Experimentally, Zn2BaSi2 (I4/mmm) has a = 4.5, c = 10.2 Å. Zn$_2$BaSi$_2$ (#139) was studied in PBEsol, where its density equals 5.459 g/cc, its average nearest-neighbor distance equals 2.664 angstrom, its lattice parameter a equals 4.443 angstrom, its length of lattice vector c equals 9.995 angstrom and its ⟨d$_{NN}$⟩ (Zn site, 4-fold coordination) equals 2.569 angstrom.

Within PET-OMat-S (machine-learned potential), Pd$_4$RhY$_5$ (#123) (remark: without LO-TO splitting) is found to have a highest Γ-point phonon frequency of 190 1/cm.

a film of RuO$_2$(110) (P4$_2$/mnm) on Cu(111) (Fm$\bar{3}$m), coincidence cell 3 was studied in r2SCAN+rVV10, where its work of separation per unit area equals 1.97 J m⁻², its d$_{min}$ (film–substrate) equals 1.87 angstrom and its contact potential difference Φ(film) − Φ(substrate) equals 0.589 eV.

non-crystalline Ag$_{15}$Se$_{85}$ (at.%) was studied in r2SCAN+rVV10 (remark: a learned potential made the glass), where its density equals 5.152 g/cc, its Young's modulus equals 20.869 GPa, its average coordination number equals 2.850, its bond length (mean) equals 2.538 angstrom and its ΔE$_{form}$ equals 0.081 eV per atom.

Within r²SCAN, Hf5Pd9P7 (Amm2) is found to have a reflectance at 450 nm of 43 %, a reflectance at 550 nm of 47 %, a reflectance at 633 nm of 50 % and a reflectance at 650 nm of 50 %.

Within PBEsol, Rb$_2$CuCl$_4$ (rubidium tetrachlorocuprate(II)) (#64) is found to have an aggregate shear modulus of 8.44 GPa, an orientation-averaged Young's modulus of 21.4 GPa, an orientation-averaged Poisson's ratio of 0.269, a second-order elastic constant C$_{11}$ of 40.7 GPa, a second-order elastic constant C$_{12}$ of 11.3 GPa and a second-order elastic constant C$_{13}$ of 11.3 GPa.

Within r2SCAN+rVV10, Bi$_{12}$Rh$_4$La (#204) is found to have a Fermi-level density of states g(E$_F$) in the presence of SOC of 0.73 per eV per atom.

Within PET-OMAD-S+D3(BJ) (machine-learned potential), a 2D form of ordered MoS$_{0.6}$Se$_{1.4}$ (#8) (1L) is found to have an energy of cleavage of 0.85 J m⁻².

Cs3ReF8 (P63mc) was studied in r²SCAN, where its cesium 5p occupation number per atom equals 5.9, its Cs 5p-band center vs. VBM (occupied states) equals -6.76 eV, its rhenium 5d occupation number per atom equals 4.0, its Re 5d-band center vs. VBM (occupied states) equals -4.82 eV, its fluorine 2p occupation number per atom equals 5.6 and its F 2p-band center vs. VBM (occupied states) equals -4.31 eV.

Co$_2$ZnAgF$_8$ (#65) was studied in r2SCAN+U, where its electron band mass equals 16.00 m0.

Within HSE06+D3, W$_3$B$_2$S$_9$ (#189) is found to have a cell volume per atom of 16.9 A^3/atom.

Within the study of doping limits (r2SCAN, against HSE06's band edges), monoclinic NaScGe2O6 (#15) is found to have an n-type Fermi-level pinning position below the conduction band edge of 0.81 eV and a p-type dopability limit above the valence band edge of 1.70 eV.

Within PBEsol, Zn$_4$Ni$_3$Hf (#139) (in the unit cell of HfTi$_3$Zn$_4$) is found to have a N(E) within ~0.2 eV of E$_F$ of 1.142 states/eV per atom and a largest local spin magnetic moment μ$_{spin}$ of 0.000 μB.

Within r2SCAN+rVV10, a film of RuO$_2$(101) (P4$_2$/mnm) on Ta$_2$Te$_3$(20$\bar{1}$) (C2/m) is found to have a work of separation per unit area of 0.444 J m⁻², a d$_{min}$ (film–substrate) of 2.75 angstrom and a contact potential difference Φ(film) − Φ(substrate) of 0.496 eV.

Within r2SCAN+rVV10, TlCu(CO$_3$)(OH) (#176) is found to have an electron effective mass along c of 17 m0.

Ag2PdAuBr6 (P1) was studied in r2SCAN+rVV10, where its formation enthalpy equals -0.30 eV per atom.